DFT results

When the YCu2–AlGaN2 (0001) interface is calculated with DFT (r2SCAN), the interface energy is 0.39 J/m².

We ran hybrid DFT (HSE06) on ordered Ge0.75Si0.25O2 (C2/m, #12) and found that its calculated smallest direct gap is 4.403 eV.

When CuAuIn (Imma, #74) is calculated with DFT (r2SCAN), the permittivity at 633 nm (ε1) is -14 and the permittivity at 633 nm (ε2) is 20.

We ran DFT (r2SCAN) on LaAuAl2 (Cmcm, #63) and found that its field gradient Vzz (La) is 9.91 ×10²¹ V/m², its field gradient's asymmetry (La) is 0.37, its quadrupole coupling size (La) is 49.3 MHz, its highest NQR line (La) is 10.4 MHz, its field gradient Vzz (Al) is 0.97 ×10²¹ V/m² and its field gradient's asymmetry (Al) is 0.83.

When CoPtNi2Si4 (Pm, #6) (-2% uniaxial strain along [100]) is calculated with DFT (r2SCAN), the density of states within about 0.2 eV of the Fermi level is 0.259 states/eV per atom and the uniaxial stress, positive in tension is -5.240 GPa.

We ran r2SCAN+rVV10 on NdSe2 (P21/c, #14) (at 300 K) and found that its lattice thermal conductivity is 2.4 W/(m K), its isotopically pure lattice thermal conductivity is 2.5 W/(m K), its lattice thermal conductivity in 100 nm grains is 1.9 W/(m K), its lattice thermal diffusivity is 1.5 mm²/s, its isochoric heat capacity is 1.62 MJ/(m³ K) and its heat capacity weighted anharmonic linewidth percent of frequency is 1.3.

We ran MACE-MPA-0 (machine-learned potential) on Ni2MnFe (P4/mmm, #123) and found that its energy relative to the Pmmm order is -11.59 meV/atom.

When BiMgFeO5 (P21/c) is calculated with r2SCAN+U, the field gradient Vzz (Bi) is -20.2 ×10²¹ V/m², the field gradient's asymmetry (Bi) is 0.73, the quadrupole coupling size (Bi) is 206 MHz, the highest NQR line (Bi) is 32.9 MHz, the field gradient Vzz (Mg) is 0.99 ×10²¹ V/m² and the field gradient's asymmetry (Mg) is 0.67.

When Y5GaS9 (P-1, #2) is calculated with r2SCAN+rVV10, the calculated least direct gap is 2.25 eV.

When NaCu2PSe4 (I-42m, #121) is calculated with vdW-DF-cx, the energy of formation is -0.25 eV/atom.

We ran r2SCAN+rVV10 on Ba2SrBi2 (Ibam, #72) and found that its shear modulus is 11.3 GPa, its Young's modulus is 29.5 GPa, its Poisson ratio is 0.31, its density is 5.64 g/cm³, its hydrostatic bulk modulus is 24.9 GPa and its universal anisotropy index is 0.44.

When C18H10Cl2N2O2 (P-1) is calculated with r2SCAN+rVV10, the volume is 10.2 Å³/atom. As measured, it has a volume of 10.65 Å³/atom (diffraction).

When NiSi (C2/m, #12) is calculated with DFT (r2SCAN), the mean interband ε2 from 800 to 2500 nm is 13.

We ran r2SCAN+rVV10 on the (103) surface of SiPF7 (Pmn21) and found that its surface energy is 0.10 J/m2.

We ran DFT (r2SCAN) on the neutral point defect Va_As in SbO(AsO4) (P212121, #19) (As-rich) and found that its defect formation energy is 9.44 eV.

We ran r2SCAN+rVV10 on K3Tl2InI6 (C2/m, #12) and found that its band centre from the valence band top (filled shells, In 5s) is -2.49 eV, its electrons per atom (filled shells, In 5p) is 0.9, its electrons per atom (filled shells, I 5p) is 5.5 and its band centre from the valence band top (filled shells, I 5p) is -1.67 eV.

When AgAu5 (Cmmm, #65) is calculated with DFT (r2SCAN), the absorption of a small sphere in water (400 to 700 nm) is 34 μm²/μm³ and the absorption of a small sphere in water (700 to 1350 nm) is 0.72 μm²/μm³.

We ran HSEsol on Hf2Mo3Si4 (P21/c, #14) and found that its calculated band gap is 0.00 eV.

We ran hybrid DFT (HSE06) on AuSe4S2Cl2 (P-1, #2) and found that its calculated band gap is 1.05 eV.

We ran r2SCAN+rVV10 on CuNi2In (I-4m2, #119) (remark: doubtful: it includes the strain energy of another functional's geometry) and found that its energy of formation is -0.03 eV/atom.

When Pd2AuZn3 (P4/mmm, #123) is calculated with DFT (r2SCAN), the field gradient Vzz (Pd) is 3.91 ×10²¹ V/m², the field gradient's asymmetry (Pd) is 0.00, the quadrupole coupling size (Pd) is 62.3 MHz and the highest NQR line (Pd) is 18.7 MHz.

We ran DFT (r2SCAN) on K3Pr(PO4)2 (P21/m, #11) and found that its energy of formation is -2.80 eV/atom.

We ran r2SCAN+U on LiHgVO4 (P-421m, #113) and found that its calculated band gap is 2.88 eV.

When CaB2C2 (I4/mcm, #140) is calculated with Meep, on r2SCAN with the gap of HSE06, the wire grid's extinction ratio at 193 nm is 19.6 dB and the wire grid's transmittance at 193 nm is 38 %.

When SrNiTeO6 (P312, #149) is calculated with r2SCAN+U + spin-orbit coupling (remark: The holes are so heavy that they may hop rather than move in bands, which the calculation assumes), the undoped Seebeck coefficient with scattering by density of states (900 K) is -678 μV/K.

We ran vdW-DF-cx on ScAsTe (Pnma, #62) and found that its density is 6.29 g/cm³ and its energy above competing phases is -46 meV/atom.

When Cu migration by the interstitial mechanism in WS2 (bulk 2H, charge +1) is calculated with CCSD(T) embedded in RPA+ (remark: The program warned of gap_may_close; The program warned of embedding_orbital_count_uncertain and gap_may_close; this method missed its lab check), the migration barrier (within the (0 0 1) plane) is 0.49 eV.

When Mg2ScNbO6 (Fm-3m, #225) is calculated with DFT (r2SCAN), the volume is 12.5 Å³/atom.

When BeZnPb2As4 (I-4, #82) is calculated with hybrid DFT (HSE06) (remark: without spin-orbit coupling), the calculated band gap is 0.18 eV.

When the point defect C_O in SrAs2O6 (P-31m, #162) is calculated with hybrid DFT (HSE06), the transition level above valence band (+4/+3) is 1.36 eV, the transition level below conduction band (+4/+3) is 4.23 eV, the transition level above valence band (+3/+2) is 1.61 eV, the transition level below conduction band (+3/+2) is 3.98 eV, the transition level above valence band (+2/+1) is 2.79 eV and the transition level below conduction band (+2/+1) is 2.81 eV.

We ran DFT (r2SCAN) on Nb2MoB6 (P6/mmm, #191) and found that its mean Bader basin volume (Nb) is 11.3 Å³, its mean Bader basin volume (Mo) is 12.1 Å³ and its mean Bader basin volume (B) is 7.8 Å³.

We ran DFT (r2SCAN) on Pr4O4(PO4)Cl (Pmn21, #31) (remark: signs depend on the cell's orientation) and found that its piezoelectric strain coefficient (d15) is 29.0 pC/N, its piezoelectric strain coefficient (d24) is -1.0 pC/N, its piezoelectric strain coefficient (d31) is -0.6 pC/N, its piezoelectric strain coefficient (d32) is -0.3 pC/N and its piezoelectric strain coefficient (d33) is 0.4 pC/N.